According to DFT (r2SCAN), MgSi₂ in #166 has a cell parameter a of 3.731 Å, a c-axis length of 14.24 Å, a mass per unit volume of 2.335 g/cm3 and a ⟨dNN⟩ of 2.536 Å.
According to DFT (PBEsol), ordered InP₀.₅As₀.₅ in #115 has a cell parameter a of 4.233 Å, a c-axis length of 11.95 Å, a mass per unit volume of 5.205 g/cm3 and a ⟨dNN⟩ of 2.583 Å.
Experimentally, FePt (P4/mmm) has a = 2.722, c = 3.7 Å. Experimentally, FePt (tetraferroplatinum, P4/mmm) has a density of 15.07 g/cm³. At the DFT (PBEsol) level, L10 iron platinum in #123 shows a cell parameter a of 2.685 Å, a c-axis length of 3.718 Å, a mass per unit volume of 15.54 g/cm3, a ⟨dNN⟩ of 2.657 Å and a Fe–neighbour distance averaged over the 12 closest atoms of 2.667 Å.
According to DFT (r2SCAN), Y₂Co₄Si₃P in #99 has a cell parameter a of 3.868 Å, a c-axis length of 9.536 Å, a mass per unit volume of 6.155 g/cm3, a ⟨dNN⟩ of 2.391 Å, a minimum first-shell distance around P of 2.217 Å and a largest P–ligand distance in the first coordination shell of 2.458 Å.
Experimentally, TaPd3 (I4/mmm) has a = 3.89 Å (TiAl3 type (DO22)). According to r²SCAN-L, D022 TaPd₃ has a cell parameter a of 3.923 Å and a c-axis length of 8.055 Å.
According to DFT-LDA, ammonium chloride in #215 has a cell parameter a of 3.705 Å.
According to DFT (r2SCAN), cubic inverse perovskite Sr₃SiO has a cell parameter a of 5.043 Å, a mass per unit volume of 3.975 g/cm3, a ⟨dNN⟩ of 2.730 Å and a Si–neighbour distance averaged over the 12 closest atoms of 3.566 Å.
At the r²SCAN+D3(BJ) level, ordered BiSeCl₀.₅I₀.₅ in #156 shows a cell parameter a of 4.164 Å and a c-axis length of 12.88 Å.
According to hybrid DFT (HSE06), Ba4Hf3O10 in I4/mmm (-2% uniaxial strain along [001]) has a cell parameter a of 4.175 Å, a c-axis length of 29.43 Å, a mass per unit volume of 8.059 g/cm3, a ⟨dNN⟩ of 2.222 Å, a minimum first-shell distance around O of 2.039 Å and a largest O–ligand distance in the first coordination shell of 2.087 Å.
According to DFT (r2SCAN), O substituting for S (next to 5 Ag) in Ba2LaAg5S6 in C2/m (1 in 12) has a cell parameter a of 13.93 Å, a unit-cell parameter b of 4.239 Å, a c-axis length of 11.31 Å and a relative change in mean atomic volume of -1.057 %.
When CsSmCdSe3 (Cmcm) is measured, a = 4.3, b = 15.779, c = 11.201 Å (153 K, diffraction, on the paper's own axes). According to PBE+D3, CsSmCdSe3 in Cmcm has a cell parameter a of 4.292 Å, a unit-cell parameter b of 15.846 Å and a c-axis length of 11.175 Å.
In the lab, C22H16N2 (P21/c) shows a = 9.059, b = 7.515, c = 12.102 Å (single crystal, 120 K, single-crystal X-ray diffraction, on the paper's own axes). At the HSE06+D3 level, C₂₂H₁₆N₂ in #14 (at 1 GPa) shows a cell parameter a of 8.966 Å, a c-axis length of 11.60 Å, a mass per unit volume of 1.361 g/cm3, a ⟨dNN⟩ of 1.148 Å, a minimum first-shell distance around N of 1.322 Å and a largest N–ligand distance in the first coordination shell of 1.339 Å.
At the r²SCAN+D3(BJ) level, W4S5Se3 in P3m1 (at 1 GPa) shows a cell parameter a of 3.205 Å, a c-axis length of 24.95 Å, a mass per unit volume of 8.473 g/cm3, a ⟨dNN⟩ of 2.443 Å, a minimum first-shell distance around Se of 2.509 Å and a largest Se–ligand distance in the first coordination shell of 2.516 Å.
At the DFT (r2SCAN) level, Pb₄HgTe₅ in #139 shows a cell parameter a of 4.584 Å, a c-axis length of 32.10 Å, a mass per unit volume of 8.211 g/cm3, a ⟨dNN⟩ of 3.157 Å, a minimum first-shell distance around Pb of 3.141 Å and a largest Pb–ligand distance in the first coordination shell of 3.316 Å.
As measured, TiB2 (P6/mmm) has a = 3.025, c = 3.226 Å (X-ray powder diffraction). According to BLYP, hexagonal titanium diboride has a cell parameter a of 3.043 Å and a c-axis length of 3.290 Å.
Experimentally, Y3GaO6 (Cmc21) has a = 8.843, b = 11.098, c = 5.398 Å (powder, 295 K, X-ray diffraction, on the paper's own axes). According to hybrid DFT (HSE06), Y₃GaO₆ in #36 (+1.6% uniaxial strain along [100]) has a cell parameter a of 8.972 Å, a unit-cell parameter b of 11.04 Å, a c-axis length of 5.373 Å, a mass per unit volume of 5.395 g/cm3, a ⟨dNN⟩ of 2.030 Å and a minimum first-shell distance around Y of 2.193 Å.
According to DFT (r2SCAN), LaRhH₆ in #166 has a cell parameter a of 4.658 Å, a c-axis length of 11.84 Å, a mass per unit volume of 5.548 g/cm3 and a ⟨dNN⟩ of 1.755 Å.
In the lab, CuP2 (P21/c) shows a = 5.8, b = 4.806, c = 7.526 Å (X-ray diffraction, on the paper's own axes). According to BEEF-vdW, CuP2 in P21/c has a cell parameter a of 5.832 Å, a unit-cell parameter b of 4.866 Å, a c-axis length of 7.597 Å and an angle between the a and c axes of 112.42 deg.
At the DFT (r2SCAN) level, Ni₅Si in #189 (+1.5% uniaxial strain along [11-20]) shows a cell parameter a of 4.239 Å, a c-axis length of 3.987 Å, a mass per unit volume of 8.517 g/cm3, a ⟨dNN⟩ of 2.428 Å, a minimum first-shell distance around Si of 2.427 Å and a largest Si–ligand distance in the first coordination shell of 2.478 Å.
According to DFT (r2SCAN), Ca3IrO6 in Fm-3m has a cell parameter a of 8.148 Å, a mass per unit volume of 5.015 g/cm3 and a ⟨dNN⟩ of 2.128 Å.
According to DFT (r2SCAN), MgZn4SeTe4 in R3m (at 2 GPa) has a cell parameter a of 4.249 Å, a c-axis length of 52.37 Å, a mass per unit volume of 5.324 g/cm3, a ⟨dNN⟩ of 2.574 Å, a minimum first-shell distance around Te of 2.607 Å and a largest Te–ligand distance in the first coordination shell of 2.754 Å.
According to DFT (r2SCAN), Ta₃Ru₄Cu in #47 has a cell parameter a of 3.232 Å, a unit-cell parameter b of 4.316 Å, a c-axis length of 8.647 Å, a mass per unit volume of 13.91 g/cm3, a ⟨dNN⟩ of 2.628 Å and a minimum first-shell distance around Ta of 2.554 Å.
At the DFT (r2SCAN) level, MgGaAlSeSTe₂ in #1 shows a cell parameter a of 5.922 Å, a unit-cell parameter b of 5.996 Å, a c-axis length of 6.849 Å, a mass per unit volume of 4.086 g/cm3, a ⟨dNN⟩ of 2.426 Å and a largest Ga–ligand distance in the first coordination shell of 2.620 Å.
According to DFT (r2SCAN), ZnAl₂B₆ in #191 (P6/mmm order with 50% unlike pairs) has a cell parameter a of 5.220 Å, a c-axis length of 3.288 Å, a mass per unit volume of 3.942 g/cm3 and a ⟨dNN⟩ of 1.941 Å.